Within DFT (r2SCAN), the Si(001) surface with 1 B, 4 P and 1 H atoms added (configuration 621654) is found to have a relative energy (starting structure = 0) of -0.92 eV.
Within vdW-DF3-opt2, Ga4As3SCl (space group Pmn21, No. 31) is found to have an average volume per atom of 24.0 Å³ per atom.
Within r2SCAN+U, MoVSr2O6 (space group I4/m, No. 87) is found to have a computed E_gap of 0.51 eV.
Within DFT (r2SCAN), Lu3InC (space group Pm-3m) is found to have a K0 of 94 GPa.
Within HSE06, on the structure from r2SCAN, of the electrons alone, at long wavelengths, Rb2ZnN12 (space group Pca21, No. 29) is found to have a HSE06 birefringence of 0.225 and a n (HSE06) of 1.606.
PbAs2O6 (space group P-31m) was studied in the Bethe-Salpeter equation (on r2SCAN's bands), where its Bethe-Salpeter binding energy Eb of the first singlet exciton equals 0.270 eV and its splitting between the lowest singlet and the lowest bright exciton equals 0.000 meV.
InSiTe3 (space group P-31m, No. 162) was studied in r2SCAN+rVV10, where its average volume per atom equals 31.3 Å³ per atom.
Within DFT (r2SCAN), Cr3CoB2 (space group Fmm2) is found to have a total magnetic moment per atom of 0.00 Bohr magnetons per atom.
Within DFT (r2SCAN), BiPd3Cs2 (space group R-3m, No. 166) is found to have a total magnetic moment per atom of 0.00 Bohr magnetons per atom.
Within DFT-PBE, YCl3 (space group C2/m, No. 12) is found to have an average volume per atom of 36.1 Å³ per atom. In experiments on YCl3 (C2/m), the volume is 31.05 Å³/atom (diffraction).
Within DFT-PBEsol, NbPdSn (space group F-43m) (wavelength: 633, thickness: 10) is found to have a lowest of the three principal plasma energies of 3.33 eV, an intermediate-to-maximum principal plasma frequency ratio of 1, a reflectance at 633 nm of 61 %, a plasmonic quality factor −ε1/ε2 at 633 nm of 0.00, a CIELAB lightness of 83 and a CIELAB red–green component of -2.
Y3AsS2 (space group Immm, No. 71) was studied in DFT-PBEsol, where its mass density equals 5.22 g/cm3 and its electronic DOS g(EF) equals 0.38 per eV per atom.
Within DFT-PBEsol, Ti2CIn (space group P63/mmc) is found to have a mass density of 6.298 g/cm3, a nearest-neighbor distance averaged over all atoms of 2.330 Å, a cell parameter a of 3.108 Å, a cell length c of 14.03 Å and an In-site bond length averaged over the 6 nearest neighbours of 3.000 Å. In the lab, Ti2CIn (P63/mmc) shows a density of 6.2 g/cm³ (theoretical density from lattice parameters) and a = 3.13, c = 14.06 Å (MAX phase).
BiPO4 (space group I41/a, No. 88) was studied in DFT-PBE, where its mass density equals 6.92 g/cm3, its energy above the convex hull of competing phases equals 66 meV atom⁻¹ and its E_coh per atom equals 4.94 eV atom⁻¹. Measurements on BiPO4 (P21/m) find a density of 6.323 g/cm³.
Ga3U (space group Pm-3m, No. 221) was studied in DFT (r2SCAN), where its average volume per atom equals 19.3 Å³ per atom. In experiments on Ga3U (Pm-3m), the volume is 19.16 Å³/atom (diffraction).
HgPb4Te5 (space group R-3m, No. 166) was studied in hybrid DFT (HSE06), where its computed E_gap equals 0.52 eV.